Computed values

ordered GaSb$_{0.125}$P$_{0.875}$ [F-43m] by r2SCAN+D3(BJ)-ATM => ΔH$_{mix}$ relative to GaP (F-43m) and GaSb (F-43m) 42.45 meV per atom
intermetallic BaPtIn$_3$ [P4/nmm] by r²SCAN => formation energy -0.70 eV/atom
intermetallic Ba$_3$Au [R-3m], (11-20) slab, t$_{film}$ = 9.2 Å by DFT-LDA => work function 1.51 eV
Sc2S3 [Fddd] by r2SCAN + SOC => undoped Seebeck coefficient at 900 K -229 μV K⁻¹
iridium tungsten oxide (IrWO$_4$) [I4$_1$md], -0.8% uniaxial strain parallel to [100] by r²SCAN => average DOS within approximately ±0.4 eV of the Fermi level 0.438 states/eV per atom, strain energy E$_s$ 0.844 meV per atom, stress along the uniaxial loading direction (positive for tension) -2.763 GPa
Ba$_3$Ni$_6$V$_2$O$_8$(AsO$_4$)$_4$ [P1] by r2SCAN+U => E_above_hull 0.0 meV per atom, D$_{calc}$ 5.14 g cm⁻³
barium gallium oxide (BaGa$_{12}$O$_{19}$) [P6$_3$mc], (0001) slab by r²SCAN (remark: may be polar) => surface energy σ 1.24 J m⁻²
lithium barium indium antimonide (LiBaInSb$_2$) [I-4m2] by HSE => theoretical minimum direct energy gap 0.59 eV, theoretical E$_{gap}$ with SO coupling 0.31 eV, theoretical E$_g$^dir (with SOC) 0.48 eV
intermetallic Hf$_3$Zr$_3$NiBi$_2$ [P-62m] by r²SCAN => theoretical E$_{gap}$ with SO coupling 0.00 eV
ordered In$_{0.25}$Ga$_{0.75}$Se$_{0.75}$S$_{0.25}$, Fe incorporated on the Ga sublattice (next to 1 In, 1 S and 2 Se) in a sheet, sublattice concentration 1/12 by HSE => E$_{vac}$ − E$_{CBM}$ 4.99 eV
ordered CdSn$_{0.5}$Ge$_{0.5}$O$_3$ [R3], temperature: 300, bands: hse06, carriers: electrons, doping: 19 by perturbation theory (r2SCAN) => high-frequency dielectric constant used as input to AMSET 4.3
corundum-type Mg4Ta2O9 [P-3c1], +2% biaxial strain in the (11-20) plane by GGA-PBEsol => cell length a 5.219 Å, lattice parameter c 14.29 Å, D$_{calc}$ 6.047 g cm⁻³, mean nearest-neighbour (NN) spacing 1.971 Å, shortest O nearest-neighbour distance 1.905 Å, largest O–ligand distance in the first coordination shell 2.237 Å; vs measured: unstrained Mg4Ta2O9 (P-3c1): a = 5.165, c = 14.046 Å (diffraction)